| Compound | Space group | System | Functional | Volume [Å³ per atom] | experiment |
|---|---|---|---|---|---|
| Mn$_{2}$Ni$_{6}$O$_{18}$PbTe$_{3}$ | P6$_{3}$/m | - | r2SCAN+U | 11.0 | - |
| Y2Ru3Ir | R-3m | - | r²SCAN | 17.7 | - |
| AgO$_{6}$SbTe | P312 | - | r²SCAN | 13.8 | - |
| Cu$_{2}$Ga$_{2}$Tb | P4/nmm | - | r²SCAN | 16.8 | - |
| hawleyite (cadmium(II) sulfide) | - | - | PET-OMAD-S (machine-learned potential) | 24.7 | volume 24.81 Å³/atom (diffraction) |
| Mg4SnSSe4 | R3m | - | HSE | 21.3 | - |
| Co$_{2}$CuLa$_{3}$ | P2$_{1}$/c | - | r²SCAN | 23.0 | - |
| Cl$_{6}$Fr$_{2}$Si | Fm$\bar{3}$m | - | r2SCAN+rVV10 | 30.1 | - |
| KRhSe$_{2}$ | R$\bar{3}$m | - | r²SCAN | 22.9 | - |
| Al$_{7}$Cu | Fm$\bar{3}$m | - | PET-OMat-S (machine-learned potential) | 15.7 | - |
| Cs2NaTiCl6 | Fm-3m | - | r²SCAN | 28.1 | - |
| γ′-trinickel aluminide | Pm$\bar{3}$m | -1% biaxial strain in the (001) plane | GGA-PBEsol | 10.8 | - |
| F$_{5}$Fr$_{2}$Zn | P4/mmm | - | r2SCAN+SOC | 22.6 | - |
| cadmium diphosphide | P6$_{3}$/mmc | - | optB88-vdW | 22.5 | CdP2 (Pna21): volume 23.07 Å³/atom (diffraction) |
| BiBr$_{6}$CdCs | P312 | - | r²SCAN | 41.9 | - |
| Ge$_{2}$TaTi$_{3}$ | P$\bar{3}$m1 | - | HSE | 15.7 | - |
| trizinc diantimonide | C2/m | -2.4% biaxial strain in the (010) plane | PET-MAD-S 1.6 (machine-learned potential) | 24.4 | - |
| CuLaNiSi$_{2}$ | P4/nmm | +1.5% biaxial strain in the (001) plane | GGA-PBEsol | 16.4 | - |
| Nb$_{5}$Ru | Cmmm | - | HSE | 16.9 | - |
| Ge$_{2}$Nb$_{2}$Si$_{4}$W | C2/m | +2% uniaxial strain along [001] | GGA-PBEsol | 14.8 | - |
| CuNiSnO4 | Imma | - | r2SCAN+U | 11.2 | - |
| BaPb$_{2}$Rb$_{2}$Te$_{4}$ | C2/m | - | PET-OMat-S (machine-learned potential) | 43.9 | - |
| CdN$_{2}$Si | I$\bar{4}$m2 | - | DFT-LDA | 17.8 | - |
| MgMn$_{2}$Ti$_{4}$ | I4/mmm | - | r²SCAN | 17.2 | - |
| rock salt indium monoselenide | Fm$\bar{3}$m | - | r²SCAN | 25.2 | - |
| Br$_{3}$CCs$_{4}$N | R3m | - | r²SCAN | 43.2 | - |
| PS$_{12}$Sb$_{7}$ | Pm | - | rev-vdW-DF2 | 23.8 | - |
| delta-molybdenum mononitride | P6$_{3}$mc | no spin | r²SCAN | 10.0 | MoN (P63mc): volume 10.01 Å³/atom (diffraction) |
| ClCs$_{3}$F$_{5}$Rh | Cm | - | HSE | 28.9 | - |
| Ca$_{2}$Ga$_{2}$Ir | C2/c | - | r²SCAN | 21.6 | - |
| AuNi$_{2}$Pt$_{3}$ | P4/mmm | - | MACE-MPA-0 (machine-learned potential) | 14.6 | - |
| Au$_{8}$MnZn$_{5}$ | I$\bar{4}$ | - | r²SCAN | 17.0 | - |